Computed values

1. ordered Pt$_{3}$In$_{0.75}$Ga$_{0.25}$ (P4/mmm): DFT (r2SCAN) G 68.8 GPa, Young's modulus (Y) 187 GPa, lateral contraction ratio ν 0.36, crystal density 18 g/cm3, bulk modulus 224 GPa, A$_{U}$ 0.38
2. Ba$_{5}$Dy$_{8}$Zn$_{4}$O$_{21}$ (I4/m): DFT (r2SCAN) G 62.7 GPa, Young's modulus (Y) 163 GPa, lateral contraction ratio ν 0.30, crystal density 7.97 g/cm3, bulk modulus 134 GPa, A$_{U}$ 0.58
3. Sr$_{2}$LaZn (P4mm): DFT (r2SCAN) G 14.0 GPa, Young's modulus (Y) 34.4 GPa, lateral contraction ratio ν 0.23, crystal density 4.01 g/cm3, bulk modulus 20.8 GPa, A$_{U}$ 0.17
4. TiNbAlC (P6$_{3}$mc): DFT (r2SCAN) G 125 GPa, Young's modulus (Y) 301 GPa, lateral contraction ratio ν 0.20, crystal density 5.27 g/cm3, bulk modulus 168 GPa, A$_{U}$ 0.04 [experiment: TiNbAlC (alloy, P63/mmc): bulk modulus = 183 GPa (synchrotron XRD in diamond anvil cell)]
5. AuIn$_{4}$ (Ccce): DFT (r2SCAN) G 12.1 GPa, Young's modulus (Y) 33.6 GPa, lateral contraction ratio ν 0.39, crystal density 8.77 g/cm3, bulk modulus 51.6 GPa, A$_{U}$ 0.08
6. BaAgInTe$_{3}$ (P2$_{1}$/m): r²SCAN+rVV10 G 8.8 GPa, Young's modulus (Y) 24.3 GPa, lateral contraction ratio ν 0.38, crystal density 5.84 g/cm3, bulk modulus 31.8 GPa, A$_{U}$ 6.4
7. Heusler Ru$_{2}$TiSn (Fm-3m): DFT (r2SCAN) G 123 GPa, Young's modulus (Y) 312 GPa
8. olivine-type Ca$_{2}$SiS$_{4}$: DFT (r2SCAN) G 20.9 GPa, Young's modulus (Y) 54.5 GPa, lateral contraction ratio ν 0.30, crystal density 2.27 g/cm3, bulk modulus 45.1 GPa, A$_{U}$ 0.38
9. LiVPO$_{4}$ (Pnma): r²SCAN+U G 59 GPa, Young's modulus (Y) 147 GPa
10. Ra$_{3}$Sc$_{2}$IrO$_{9}$ (P-3m1): DFT (r2SCAN) G 61 GPa, Young's modulus (Y) 156 GPa
11. Ce(SeO$_{3}$)$_{2}$ (P2$_{1}$/c): DFT (r2SCAN) G 26.5 GPa, Young's modulus (Y) 66.2 GPa, lateral contraction ratio ν 0.25, crystal density 4.90 g/cm3, bulk modulus 39.3 GPa, A$_{U}$ 1.0
12. FeCo$_{2}$Ga$_{4}$ (P4/mmm): DFT (r2SCAN) G 82 GPa, Young's modulus (Y) 201 GPa
13. Ca$_{2}$TaMoO$_{6}$ (P2$_{1}$/m): r²SCAN+U G 86.8 GPa, Young's modulus (Y) 223 GPa, lateral contraction ratio ν 0.28, crystal density 6.14 g/cm3, bulk modulus 171 GPa, A$_{U}$ 0.33
14. Sc$_{6}$CuSe$_{2}$ (P-62m): DFT (r2SCAN) G 47.7 GPa, Young's modulus (Y) 119 GPa, lateral contraction ratio ν 0.25, crystal density 4.56 g/cm3, bulk modulus 79.5 GPa, A$_{U}$ 0.35
15. GaVO$_{2}$ (C2/m): r²SCAN+U G 78.0 GPa, Young's modulus (Y) 197 GPa, lateral contraction ratio ν 0.26, crystal density 5.51 g/cm3, bulk modulus 128 GPa, A$_{U}$ 0.69
16. Na$_{2}$LiAlP$_{2}$ (Cmce): DFT (r2SCAN) G 30.8 GPa, Young's modulus (Y) 74.8 GPa, lateral contraction ratio ν 0.21, crystal density 2.09 g/cm3, bulk modulus 43.5 GPa, A$_{U}$ 0.29